DFT results

Calculations on F-43m SiGe(110) on P42/mnm Bi2MgO6(110) with r²SCAN+rVV10 yield a W_sep of 4.64 J m-2, a smallest cross-interface atomic separation of 1.60 Å and a dipole-induced potential shift at the interface of -1.80 eV.
With r²SCAN+D3(BJ)-ATM, we obtain for GaTaO4 (gallium orthotantalate) (space group F-43m) a total (electronic + ionic) dielectric constant of 3.8.
Calculations on La2Ni4GaAs3 (space group P-4m2) with DFT (r2SCAN) yield a wavelength of the reflectance dip of 670 nm and a reflectivity at the dip of 39 %.
Calculations on osmium-189 Mössbauer spectra of NdOs2B2 (space group Fddd) with DFT (r2SCAN) yield an Os Mössbauer isomer shift with respect to the ¹⁸⁹Ir source of -0.83 mm/s.
Calculations on ZrNF (zirconium nitride fluoride) (space group P21/c) with r²SCAN shifted to the HSE06 gap yield a direct absorption onset at α = 1 μm⁻¹ of 3.76 eV, a calculated onset–gap separation (E_onset − E_gap) of 0.47 eV, a direct absorption onset at α = 10 μm⁻¹ of 3.94 eV, an α_dir(589 nm) of 0.00 per μm and an ideal solar cell efficiency η (thickness L = 0.5 μm, direct absorption) of 0.3 %.
With r²SCAN with HSE06 band edges, we obtain for Mg vacancy in MgGe2O5 (space group P-1) (in the growth that favours it most) a formation energy (charge +2, Fermi level at VBM) of 2.38 eV, a formation energy (charge -1, Fermi level at VBM) of 5.32 eV and a formation energy (charge -2, Fermi level at VBM) of 7.39 eV.
With r²SCAN+rVV10, we obtain for Fr2MnPo2 (space group Ibam) a cell volume per atom of 47.3 A^3/atom.
Calculations on amorphous Ge20Si14Te38.3S27.7 with a learned potential yield a ρ of 3.809 g/cm³, a total atomic number density of 30.112 atoms/nm³ and an average coordination number of 2.717.
With r²SCAN+SOC, we obtain for La2AgAlSe5 (space group Cmc21) a SOC-induced valence-band spin splitting of 26 meV and a spin splitting of the conduction band of 0.00 meV.
Calculations on NiSb2(010)/Na3OCl(100), coincidence cell 4 with r²SCAN+rVV10 with HSE06 band edges (remark: this method failed a lab check: a barrier's change between two metals on one substrate) yield an n-SBH of 1.31 eV and a p-SBH of 2.35 eV.
With r²SCAN+D3(BJ), we obtain for a 2D form of ordered Zr0.75Ti0.25Se0.5Te1.5 (space group P2/m) (2L) a cleavage energy of 0.37 J m-2.
With r²SCAN+rVV10, we obtain for RbAuThSe3 (space group Cmcm) an E_hull of 0.0 meV/atom, a crystal binding energy relative to isolated atoms of 4.65 eV/atom, a mass density of 7.17 g/cm³ and a SOC-corrected formation energy of -1.465 eV/atom.
With r²SCAN+SOC, we obtain for conduction electrons in BaZn2O3 (space group Immm) a Seebeck coefficient S at T = 300 K and doping concentration 1e+18 cm⁻³ of -350 μV K⁻¹, a Seebeck coefficient S at T = 300 K and doping concentration 1e+19 cm⁻³ of -166 μV K⁻¹ and a Seebeck coefficient S at T = 300 K and doping concentration 1e+20 cm⁻³ of -47 μV K⁻¹.
With r²SCAN+rVV10, we obtain for europium-151 Mössbauer spectra of Rb2EuCl4 (space group I4/mmm) a chemical isomer shift of europium with respect to EuF3 of -12.8 mm/s, an e²qQ for Eu of -3.37 mm/s, a principal component of the electric field gradient at the europium site of -2.68 ×10²¹ V/m² and an EFG asymmetry parameter η at the Eu site of 0.00.
With DFT (PBEsol), we obtain for anosovite-type tritantalum pentanitride (biaxially strained by +0.5% in the (100) plane) a cell volume per atom of 12.8 A^3/atom. When unstrained Ta3N5 (Cmcm) is measured, the volume is 12.82 Å³/atom (diffraction).
With r²SCAN+rVV10, we obtain for C9H10O4 (space group P1) a K/μ of 2.57, a longitudinal sound velocity v_L of 4.30 km s⁻¹, a transverse acoustic velocity of 2.18 km s⁻¹, an average sound velocity of 2.44 km s⁻¹, a Debye temp. of 355 K and a minimum lattice thermal conductivity of 1.2 W m-1 K-1.